ZnBeTe$_{2}$ (I-42d)
functional: HSEsol
remark: without LO-TO splitting
highest zone-center phonon: 488 cm⁻¹

Tl$_{2}$ZrCl$_{4}$IBr (Cm), +4.5% biaxial strain in the (001) plane, other dimensions held
functional: DFT (PBEsol)
remark: without LO-TO splitting
highest zone-center phonon: 294 cm⁻¹

PtNi$_{8}$ (I4/mmm)
functional: EAM (force field)
remark: without LO-TO splitting
highest zone-center phonon: 287 cm⁻¹

La$_{2}$AsSe (P4/mmm)
functional: DFT (r2SCAN)
remark: without LO-TO splitting
highest zone-center phonon: 174 cm⁻¹

VPt3 (Pm-3m), +3% uniaxial strain along [001]
functional: MEAM (force field)
remark: without LO-TO splitting
highest zone-center phonon: 293 cm⁻¹

scheelite-type SrMoO$_{4}$
functional: revTPSS
remark: without LO-TO splitting
highest zone-center phonon: 877 cm⁻¹
observed: highest zone-centre phonon = 887 cm⁻¹ (powder, Raman)

C$_{4}$H$_{6}$FO$_{6}$Tb (C2/m)
functional: r²SCAN+rVV10
remark: has imaginary modes; without LO-TO splitting
highest zone-center phonon: 3520 cm⁻¹

rock-salt KBr
functional: r²SCAN+D3
remark: without LO-TO splitting
highest zone-center phonon: 123 cm⁻¹
observed: KBr (Fm-3m): highest zone-centre phonon = 115 cm⁻¹ (film, far-infrared transmission)

Rh5Ni (P4/mmm)
functional: PET-OMat-S (machine-learned potential)
remark: without LO-TO splitting
highest zone-center phonon: 244 cm⁻¹

C6H8O2 (C2/c), at 8 GPa
functional: rVV10
remark: without LO-TO splitting
highest zone-center phonon: 3203 cm⁻¹

Al$_{2}$CO (Pna2$_{1}$)
functional: DFT (r2SCAN)
remark: without LO-TO splitting
highest zone-center phonon: 859 cm⁻¹

EuIBr (Pnma)
functional: r²SCAN+rVV10
remark: without LO-TO splitting
highest zone-center phonon: 133 cm⁻¹

In4BAs4Sb (R3m)
functional: DFT (PBEsol)
remark: without LO-TO splitting
highest zone-center phonon: 583 cm⁻¹

Pb$_{6}$CdSTe$_{6}$ (R3m)
functional: GFN1-xTB (tight binding)
remark: without LO-TO splitting
highest zone-center phonon: 251 cm⁻¹

Nb$_{2}$VMo (F-43m)
functional: PET-OMat-S (machine-learned potential)
remark: without LO-TO splitting
highest zone-center phonon: 252 cm⁻¹

HgCd(SCN)4 (I-4)
functional: DFT (r2SCAN)
remark: without LO-TO splitting
highest zone-center phonon: 2202 cm⁻¹
observed: highest zone-centre phonon = 2120 cm⁻¹ (FTIR absorption)

BaPbScTiO$_{6}$ (F-43m)
functional: hybrid DFT (HSE06)
remark: without LO-TO splitting
highest zone-center phonon: 763 cm⁻¹

ZnFe$_{2}$(AsO$_{4}$)$_{2}$(OH)$_{2}$ (P2$_{1}$/c)
functional: r²SCAN+U
remark: without LO-TO splitting
highest zone-center phonon: 3499 cm⁻¹

Rh2In3 (P-3m1), -0.8% uniaxial strain along [0001]
functional: PET-OMat-S (machine-learned potential)
remark: without LO-TO splitting
highest zone-center phonon: 193 cm⁻¹

Nb2WAl (Fm-3m)
functional: PET-OMAD-S (machine-learned potential)
remark: without LO-TO splitting
highest zone-center phonon: 312 cm⁻¹

TiMnRh2 (P4/mmm)
functional: PET-OMat-S (machine-learned potential)
remark: not the ground state; without LO-TO splitting
highest zone-center phonon: 242 cm⁻¹

SbInF$_{6}$ (R-3)
functional: PET-MAD-S 1.6 (machine-learned potential)
remark: without LO-TO splitting
highest zone-center phonon: 531 cm⁻¹

RbKAuAs (Amm2)
functional: DFT (PBEsol)
remark: without LO-TO splitting
highest zone-center phonon: 212 cm⁻¹

L12 VPd$_{3}$, +2.25% uniaxial strain along [111]
functional: PET-OMat-S (machine-learned potential)
remark: not the ground state; without LO-TO splitting
highest zone-center phonon: 214 cm⁻¹